DFT results

MgCo$_2$B$_6$ (space group Immm) by DFT (r2SCAN) => energy of formation -0.17 eV/atom
Lu5Ir3 (space group P63/mcm) by DFT (r2SCAN) => shear modulus 37.0 GPa, Young's modulus 99.3 GPa, Poisson ratio 0.34, density 14 g/cm³, hydrostatic bulk modulus 103 GPa, universal anisotropy index 0.13
ordered LaPt$_2$Ge$_{0.5}$Si$_{1.5}$ (space group P$\bar{4}$m2) by DFT (r2SCAN) => quadrupole coupling size (Ge) 38.5 MHz, highest NQR line (Ge) 6.42 MHz
lithium niobate-type ZnGeO$_3$, [1$\bar{1}$00]–[11$\bar{2}$0] shear strain: +1.8% by N12 => mean electronic relative permittivity 4.434, long-wavelength refractive index (mean over directions) 2.106
Sr$_2$ThSe$_4$ (space group P2$_1$/c) by DFT (r2SCAN) => density 5.63 g/cm³, cohesive energy 5.00 eV/atom
CuInZrTeSe2 (space group Cmcm) by r²SCAN+rVV10 => sunlight absorbed by an opaque piece 58 %, daylight through a 10 nm film 30 %, width of hyperbolic range 0.00 eV, mean interband ε2 from 800 to 2500 nm 4.7
L12 Mn$_3$Ge(100) slab (space group Pm$\bar{3}$m), outermost layer 2 Mn, subsurface Ge and, on the other side, outermost layer Mn, subsurface Ge by DFT (r2SCAN) => mean tensile surface stress averaged over directions 1.1 N/m
Ba$_2$CuGe$_3$ (space group Fmmm) by DFT (r2SCAN) => energy of formation -0.60 eV/atom
SrY$_3$Pt$_8$ (space group P3m1) by DFT (r2SCAN) => energy of formation -1.04 eV/atom
NbNi$_{12}$Sn$_3$ (space group P4/mmm) by DFT (r2SCAN) => electrons per atom (filled shells, Sn 5p) 3.0, band centre from the Fermi level (filled shells, Sn 5p) -4.74 eV
Al$_x$Ga$_{1-x}$N (x = 0.5)/In$_{0.25}$Al$_{0.625}$Ga$_{0.125}$N heterojunction on GaN(10$\bar{1}$0) by HSE06+SOC => electron barrier from the first layer into the second -0.529 eV, calculated first layer's gap 3.98 eV, calculated second layer's gap 3.35 eV
Mn$_2$TiO$_6$ (space group C2/m) by DFT (r2SCAN) => net moment 0.00 μB/atom
Ca$_4$Ta$_2$O$_9$ (space group P2$_1$/c) by DFT (r2SCAN) => highest polar longitudinal frequency 817 cm-1
KTbHgBr$_6$ (space group P$\bar{3}$1c) by r²SCAN+rVV10 shifted to the HSE06 gap => refractive index at 589 nm (across c) 1.96, refractive index at 589 nm (along c) 1.91
SrCu$_2$GeSe$_4$ (space group Ama2), Sr antisite on the Cu site, under the most favorable growth conditions for the defect by r²SCAN with HSE06 band edges (remark: further charges may be stable) => formation energy with Fermi level at valence band top (charge +1) 0.83 eV, formation energy with Fermi level at valence band top (charge -1) 4.02 eV
RhPt (space group I4$_1$/amd) by DFT (r2SCAN) => plasma frequency 7.83 eV, rms Fermi velocity 4.61 ×10⁵ m/s, resistivity times mean free path 4.06 ×10⁻¹⁶ Ω m², lowest plasma frequency 7.08 eV, highest plasma frequency 8.17 eV, resistivity times mean free path along best axis 3.80 ×10⁻¹⁶ Ω m²
ordered Mg$_{0.5}$Zn$_{0.5}$Ir$_2$Ga (space group P4/mmm) by DFT (r2SCAN) => wavelength (dip in reflectance) 700 nm, reflectance (dip in reflectance) 39 %
C$_{10}$H$_9$F$_3$N$_2$O (space group P2$_1$) by r²SCAN+rVV10 => energy above hull 319 meV/atom, cohesive energy 4.90 eV/atom, density 1.65 g/cm³
a-Si$_{18}$Te$_{82}$ by r²SCAN+rVV10 (remark: a learned potential made the glass) => mean Born charge (Si) 2.09 e, mean Born charge (Te) -0.46 e
Sr$_2$Pd$_3$Zn$_5$ (space group Ibam) by DFT (r2SCAN) => absorption of a small sphere in water (400 to 700 nm) 28 μm²/μm³, absorption of a small sphere in water (700 to 1350 nm) 3.9 μm²/μm³
WMoS4 (space group P-3m1), (0001) surface, ending in S over Mo, S, S and W by r²SCAN+rVV10 => outer atoms move out from slab middle (S) 0.00 Å
YPtSbO$_6$ (space group P312) by DFT-PBEsol => shear modulus 69 GPa, Young's modulus 180 GPa
Zr$_3$NiGe$_3$ (space group C2/m) by DFT (r2SCAN) => permittivity at 633 nm (ε1) 4.4, permittivity at 633 nm (ε2) 19
Ba$_3$Sb$_2$P (space group P$\bar{6}$2m) by r²SCAN+rVV10 and r²SCAN => strongest infrared line 182 cm-1, strongest infrared line's intensity 417 km/mol, total infrared intensity 1091 km/mol, highest polar longitudinal frequency 203 cm-1
AlSeCl$_7$ (space group P1), at p = 2 GPa by rVV10 => lowest optical phonon at the zone centre (negative if imaginary) 54.55 cm⁻¹
InGa2Sn (space group P4/mmm) by DFT-PBEsol (remark: without LO-TO splitting) => top optical phonon 133 cm-1
Cu3Al3SiSe8 (space group P-4) by DFT (r2SCAN) => lattice thermal conductivity along a at 300 K by the Boltzmann equation in r2SCAN 4.90 W/(m K), lattice thermal conductivity along b at 300 K by the Boltzmann equation in r2SCAN 4.90 W/(m K), lattice thermal conductivity along c at 300 K by the Boltzmann equation in r2SCAN 5.34 W/(m K), free path beyond which half of the heat is carried at 300 K by the Boltzmann equation in r2SCAN 130.2 nm, mean lattice thermal conductivity with one isotope of each element at 300 K by the Boltzmann equation in r2SCAN 5.09 W/(m K), share of the heat-carrying phonons' scattering that is by four-phonon collisions at 300 K by the Boltzmann equation in r2SCAN 11.7 %
ilmenite-type MgGeO$_3$, ε = -3% along [0001], all other strain components zero by DFT-PBEsol => static permittivity 10.3; vs expt.: unstrained MgGeO3 (Pbca): static permittivity = 6.8 (polycrystal, microwave dielectric measurement)
EuAtBr (space group Pnma) by r²SCAN+rVV10 => energy above hull 0.0 meV/atom, density 7.33 g/cm³, formation energy with spin-orbit coupling -1.899 eV/atom
MgAl$_2$ (space group Fd$\bar{3}$m) by DFT (r2SCAN) => absorption of a small sphere in water (400 to 700 nm) 4.6 μm²/μm³, absorption of a small sphere in water (700 to 1350 nm) 1.6 μm²/μm³
SrBiAuSe$_3$ (space group P2$_1$/m) by r²SCAN+rVV10 => quadrupole coupling size (Bi) 140 MHz, highest NQR line (Bi) 23.1 MHz
α-LaS$_2$, holes by HSE06+SOC => highest power factor over relaxation time (300 K) 20 ×10¹⁰ W/(m K² s), highest power factor over relaxation time (600 K) 39 ×10¹⁰ W/(m K² s), highest power factor over relaxation time (900 K) 54 ×10¹⁰ W/(m K² s)